Computed values

Within DFT-r2SCAN, Zr4Sb3 in I-43d is found to have an energy above the convex hull of 41 meV atom⁻¹, a crystal binding energy relative to isolated atoms of 5.13 eV/atom, a density of states at the Fermi energy of 0.72 per eV per atom, a bare Sommerfeld coefficient of 11.90 mJ/(mol K²), a crystal density of 7.52 g cm⁻³ and a SOC-corrected formation energy of -0.788 eV/atom. Ba₅SrTe₆ in C2/m, #12 was studied in r2SCAN+rVV10, where its isochoric molar heat capacity at 50 K equals 187 J/(mol K), its isochoric molar heat capacity at 100 K equals 263 J/(mol K), its isochoric molar heat capacity at 200 K equals 289 J/(mol K), its isochoric molar heat capacity at 298 K equals 295 J/(mol K), its isochoric molar heat capacity at 600 K equals 299 J/(mol K) and its isochoric molar heat capacity at 1000 K equals 299 J/(mol K). Ca6Ir7Al16 in Fm-3m was studied in DFT-r2SCAN, where its energy above the convex hull equals 0.0 meV atom⁻¹, its crystal binding energy relative to isolated atoms equals 4.95 eV/atom, its density of states at the Fermi energy equals 0.27 per eV per atom, its bare Sommerfeld coefficient equals 18.6 mJ/(mol K²), its crystal density equals 6.69 g cm⁻³ and its SOC-corrected formation energy equals -0.814 eV/atom. Within first-order quasi-harmonic phonons in HSE06 (with r2SCAN's k-mesh correction), GaP is found to have an average linear thermal expansion coefficient at 300 K (HSE06) of 4.9 ×10⁻⁶ K⁻¹, an average linear CTE (300–1000 K, HSE06) of 5.7 ×10⁻⁶ K⁻¹, a mode-averaged Gruneisen parameter ⟨γ⟩ from HSE06 at T = 300 K of 0.72, a (∂P/∂T)_V at 300 K (HSE06) of 1.26 MPa/K, a KR (300 K, HSE06) of 85.6 GPa and a specific heat at constant pressure at 300 K calculated with HSE06 of 43.6 J/(mol K). In the lab, GaP (F-43m) shows a linear thermal expansion coefficient of 5.3 10⁻⁶/K (cubic), a Grüneisen parameter of 0.76 (high-temperature value, thermal expansion), a bulk modulus of 88.8 GPa (single crystal, 300 K, from single-crystal elastic constants) and a heat capacity of 44.4 J/(mol K) (298 K). Within DFT-r2SCAN, CdBeO2 in I-42d is found to have an entropy of lattice vibrations at 50 K of 7.2 J/(mol K), an entropy of lattice vibrations at 100 K of 20.4 J/(mol K), an entropy of lattice vibrations at 200 K of 46.8 J/(mol K), an entropy of lattice vibrations at 298 K of 70.8 J/(mol K), an entropy of lattice vibrations at 600 K of 127.6 J/(mol K) and an entropy of lattice vibrations at 1000 K of 175.2 J/(mol K). RuGe in R3̄m, #166 was studied in PBEsol+DMFT, where its linear specific heat coefficient γ equals 9.038 mJ/(mol K²). Lu₂O₃ in Ia3̄, #206 was studied in DFT-r2SCAN, where its equilibrium volume at 300 K equals 14.02 Å³/atom, its theoretical density at a temperature of 300 K equals 9.43 g cm⁻³, its static-lattice bulk modulus equals 164 GPa, its modulus of hydrostatic compression at a temperature of 0 K equals 160 GPa, its modulus of hydrostatic compression at a temperature of 300 K equals 158 GPa and its isobaric heat capacity at 300 K equals 102.0 J/(mol K). As measured, it has a volume of 14.04 Å³/atom (diffraction), a density of 9423 kg/m³, a bulk modulus of 138.96 GPa (Mn2O3 type, polycrystal, 293 K, isothermal, 96% dense, resonance) and a heat capacity of 101.8 J/(mol K) (298.15 K, evaluated compilation). delafossite PdCoO₂ in R3̄m, #166 (uniaxially strained by +1.5% along [11̄00], zero transverse strain) was studied in PBEsol+DMFT, where its linear specific heat coefficient γ equals 1.404 mJ/(mol K²). In the lab, unstrained PdCoO2 (R-3m) shows a Sommerfeld coefficient of 1.28 mJ/(mol K²). Within r2SCAN+U, quasi-harmonic to first order, at constant pressure, with the electrons' part, if any, Mo2Si2O7 in P-31m is found to have a heat capacity at constant pressure at 300 K (r2SCAN+U) of 182 J/(mol K). Within r2SCAN+rVV10, K₃TlNp₂Te₆ in C2/m, #12 is found to have a crystal binding energy relative to isolated atoms of 3.64 eV/atom, a density of states at the Fermi energy of 0.27 per eV per atom, a bare Sommerfeld coefficient of 7.7 mJ/(mol K²), a crystal density of 5.87 g cm⁻³ and a SOC-corrected formation energy of -1.119 eV/atom. the IrRhCo₂(100) surface in I4̄m2, #119 (d_slab = 5.4 Å) was studied in PBEsol+DMFT, where its linear specific heat coefficient γ equals 46.68 mJ/(mol K²). Within DFT-r2SCAN, ScHf₂N₃ in P3̄m1, #164 is found to have an energy above the convex hull of 11 meV atom⁻¹, a crystal binding energy relative to isolated atoms of 7.22 eV/atom, a density of states at the Fermi energy of 0.24 per eV per atom, a bare Sommerfeld coefficient of 3.42 mJ/(mol K²), a crystal density of 10.68 g cm⁻³ and a SOC-corrected formation energy of -2.031 eV/atom. Within DFT-r2SCAN, Ba₂PdAl₄Si₃ in P4̄m2, #115 is found to have an energy above the convex hull of 117 meV atom⁻¹, a crystal binding energy relative to isolated atoms of 4.05 eV/atom, a density of states at the Fermi energy of 0.27 per eV per atom, a bare Sommerfeld coefficient of 6.3 mJ/(mol K²) and a crystal density of 4.43 g cm⁻³. Within DFT-r2SCAN, Mn₂Pt₉Al in P4/mmm, #123 is found to have an energy above the convex hull of 8 meV atom⁻¹, a crystal binding energy relative to isolated atoms of 5.68 eV/atom, a density of states at the Fermi energy of 0.75 per eV per atom, a bare Sommerfeld coefficient of 21.2 mJ/(mol K²), a crystal density of 17.62 g cm⁻³ and a SOC-corrected formation energy of -0.556 eV/atom. Within r2SCAN+U, CaMnP₄O₁₂ in C2/c, #15 is found to have an entropy of lattice vibrations at 50 K of 25 J/(mol K), an entropy of lattice vibrations at 100 K of 81 J/(mol K), an entropy of lattice vibrations at 200 K of 200 J/(mol K), an entropy of lattice vibrations at 298 K of 302 J/(mol K), an entropy of lattice vibrations at 600 K of 538 J/(mol K) and an entropy of lattice vibrations at 1000 K of 743 J/(mol K). Within PBEsol+DMFT, Y₂RuNiZn in Imm2, #44 ((001) biaxial strain, ε = +1%) is found to have a linear specific heat coefficient γ of 9.860 mJ/(mol K²). Within DFT-r2SCAN, VMo₂Al in P4₂/mmc, #131 is found to have an energy above the convex hull of 25 meV atom⁻¹, a crystal binding energy relative to isolated atoms of 5.13 eV/atom, a density of states at the Fermi energy of 0.57 per eV per atom, a bare Sommerfeld coefficient of 5.32 mJ/(mol K²) and a crystal density of 7.63 g cm⁻³. Sc₂NiPt₃ in Cmmm, #65 was studied in DFT-r2SCAN, where its energy above the convex hull equals 0.0 meV atom⁻¹, its crystal binding energy relative to isolated atoms equals 6.04 eV/atom, its density of states at the Fermi energy equals 0.34 per eV per atom, its bare Sommerfeld coefficient equals 4.80 mJ/(mol K²), its crystal density equals 13.05 g cm⁻³ and its SOC-corrected formation energy equals -1.058 eV/atom. BiSn₅Te₄ in I4/mmm, #139 was studied in r2SCAN+rVV10, where its energy above the convex hull equals 28 meV atom⁻¹, its crystal binding energy relative to isolated atoms equals 3.19 eV/atom, its density of states at the Fermi energy equals 0.21 per eV per atom, its bare Sommerfeld coefficient equals 4.9 mJ/(mol K²), its crystal density equals 6.94 g cm⁻³ and its SOC-corrected formation energy equals -0.186 eV/atom. Within r2SCAN+U, Mg₂MnIrO₆ in R3, #146 is found to have an energy above the convex hull of 96 meV atom⁻¹, a density of states at the Fermi energy of 0.27 per eV per atom, a bare Sommerfeld coefficient of 6.4 mJ/(mol K²), a crystal density of 6.44 g cm⁻³ and a SOC-corrected formation energy of -2.049 eV/atom. CoPdSe₃ in P1̄, #2 was studied in DFT-r2SCAN, where its energy above the convex hull equals 111 meV atom⁻¹, its crystal binding energy relative to isolated atoms equals 3.53 eV/atom, its density of states at the Fermi energy equals 0.48 per eV per atom, its bare Sommerfeld coefficient equals 5.65 mJ/(mol K²) and its crystal density equals 6.96 g cm⁻³. Ti₅Pt₂C₃ in R3̄m, #166 was studied in DFT-r2SCAN, where its energy above the convex hull equals 59 meV atom⁻¹, its crystal binding energy relative to isolated atoms equals 6.70 eV/atom, its density of states at the Fermi energy equals 0.67 per eV per atom, its bare Sommerfeld coefficient equals 15.9 mJ/(mol K²), its crystal density equals 8.83 g cm⁻³ and its SOC-corrected formation energy equals -0.931 eV/atom. Within DFT-r2SCAN, CaIn₃Ga in C2/m, #12 is found to have an energy above the convex hull of 85 meV atom⁻¹, a crystal binding energy relative to isolated atoms of 2.71 eV/atom, a density of states at the Fermi energy of 0.38 per eV per atom, a bare Sommerfeld coefficient of 4.45 mJ/(mol K²) and a crystal density of 6.02 g cm⁻³. Within DFT-r2SCAN, TiNi₅Sb in P4/mmm, #123 is found to have an energy above the convex hull of 99 meV atom⁻¹, a crystal binding energy relative to isolated atoms of 4.60 eV/atom, a density of states at the Fermi energy of 0.64 per eV per atom, a bare Sommerfeld coefficient of 10.50 mJ/(mol K²), a crystal density of 8.29 g cm⁻³ and a SOC-corrected formation energy of -0.238 eV/atom. Y₄AgGa₁₂ in Im3̄m, #229 was studied in DFT-r2SCAN, where its energy above the convex hull equals 14 meV atom⁻¹, its crystal binding energy relative to isolated atoms equals 3.68 eV/atom, its density of states at the Fermi energy equals 0.34 per eV per atom, its bare Sommerfeld coefficient equals 13.6 mJ/(mol K²) and its crystal density equals 6.69 g cm⁻³. Within DFT-r2SCAN, TaMo₂B₂ in P4/mbm, #127 is found to have an energy above the convex hull of 97 meV atom⁻¹, a crystal binding energy relative to isolated atoms of 6.82 eV/atom, a density of states at the Fermi energy of 0.48 per eV per atom, a bare Sommerfeld coefficient of 5.65 mJ/(mol K²), a crystal density of 11.13 g cm⁻³ and a SOC-corrected formation energy of -0.501 eV/atom. ordered Hf₀.₇₅Ti₀.₂₅O₂ in P1̄, #2 was studied in DFT-r2SCAN, where its isochoric molar heat capacity at 50 K equals 7.5 J/(mol K), its isochoric molar heat capacity at 100 K equals 21.3 J/(mol K), its isochoric molar heat capacity at 200 K equals 43.5 J/(mol K), its isochoric molar heat capacity at 298 K equals 55.8 J/(mol K), its isochoric molar heat capacity at 600 K equals 69.0 J/(mol K) and its isochoric molar heat capacity at 1000 K equals 72.6 J/(mol K). Hf₂Nb₄Al₃C₃ in C2/c, #15 was studied in DFT-r2SCAN, where its energy above the convex hull equals 34 meV atom⁻¹, its crystal binding energy relative to isolated atoms equals 6.68 eV/atom, its density of states at the Fermi energy equals 0.31 per eV per atom, its bare Sommerfeld coefficient equals 8.9 mJ/(mol K²), its crystal density equals 7.74 g cm⁻³ and its SOC-corrected formation energy equals -0.674 eV/atom. Zr₄InGeN₂ in P6̄m2, #187 was studied in DFT-r2SCAN, where its energy above the convex hull equals 98 meV atom⁻¹, its crystal binding energy relative to isolated atoms equals 6.08 eV/atom, its density of states at the Fermi energy equals 0.41 per eV per atom, its bare Sommerfeld coefficient equals 7.68 mJ/(mol K²) and its crystal density equals 7.22 g cm⁻³. Rh2Al3 in P-3m1 was studied in PBEsol+DMFT, where its linear specific heat coefficient γ equals 7.205 mJ/(mol K²). Within DFT-r2SCAN, La₄Zn₂InAl in R3̄m, #166 is found to have an energy above the convex hull of 37 meV atom⁻¹, a crystal binding energy relative to isolated atoms of 3.50 eV/atom, a density of states at the Fermi energy of 1.03 per eV per atom, a bare Sommerfeld coefficient of 19.36 mJ/(mol K²) and a crystal density of 6.09 g cm⁻³. Within r2SCAN+rVV10, BaAu₂GeS₄ in I222, #23 is found to have an entropy of lattice vibrations at 50 K of 60.0 J/(mol K), an entropy of lattice vibrations at 100 K of 128.0 J/(mol K), an entropy of lattice vibrations at 200 K of 228.8 J/(mol K), an entropy of lattice vibrations at 298 K of 299.2 J/(mol K), an entropy of lattice vibrations at 600 K of 432.0 J/(mol K) and an entropy of lattice vibrations at 1000 K of 532.8 J/(mol K).